Reported measurements

In the laboratory, HoAl3 (R-3m, hexagonal axes, 36 atoms per cell, diffraction) shows a conventional cell volume of 683.4 Å³.
In the laboratory, BP (F-43m, 8 atoms per cell, single crystal, (111) face) shows a conventional cell volume of 93.33 Å³.
According to lab measurements, C5H4O4N2 (P212121, 60 atoms per cell, 293 K, diffraction) has a conventional cell volume of 637 Å³.
In the laboratory, Na2Cd3Si3O10 (C2/c, Z = 4, diffraction) shows a conventional cell volume of 913 Å³.
According to lab measurements, C13H9BrO (P-1, Z = 2, 100 K, diffraction) has a conventional cell volume of 526.6 Å³.
In the laboratory, KFeB4O6F3 (P21/c, 60 atoms per cell, 298 K, diffraction) shows a conventional cell volume of 607.1 Å³.
In the laboratory, V6NiH16C4N4O14 (Cmce, 180 atoms per cell, 296 K, diffraction) shows a conventional cell volume of 1881 Å³.
According to lab measurements, NdCoO3 (orthorhombic perovskite, Pnma, Z = 4, 300 K, Pnma setting, powder XRD) has a conventional cell volume of 215.6 Å³.
According to lab measurements, K2AgF4 (Cmce, Z = 4, 200 K, diffraction) has a conventional cell volume of 502.6 Å³.
According to lab measurements, PtNi3 (L1_2, Pm-3m, Z = 1) has a conventional cell volume of 48.63 Å³.
According to lab measurements, LaYbO3 (Pna21, Z = 4, diffraction) has a conventional cell volume of 293 Å³.
In the laboratory, Li3Ga2 (R-3m, hexagonal axes, 15 atoms per cell, diffraction) shows a conventional cell volume of 229.5 Å³.
In the laboratory, CoFeMnGe (quaternary Heusler, Y type, F-43m, Z = 4, quoted from earlier experiment) shows a conventional cell volume of 191.1 Å³.
According to lab measurements, LaTe2 (Cu2Sb type, P4/nmm, 6 atoms per cell) has a conventional cell volume of 185.4 Å³.
According to lab measurements, CaPd2Ge2 (ThCr2Si2-type tetragonal, I4/mmm, Z = 2, 300 K, powder XRD) has a conventional cell volume of 186.2 Å³.
In the laboratory, BaMoO4 (tetragonal, I41/a, Z = 4, ball-milled 5 h at 500 rpm, 24 nm crystallites, powder XRD) shows a conventional cell volume of 397.4 Å³.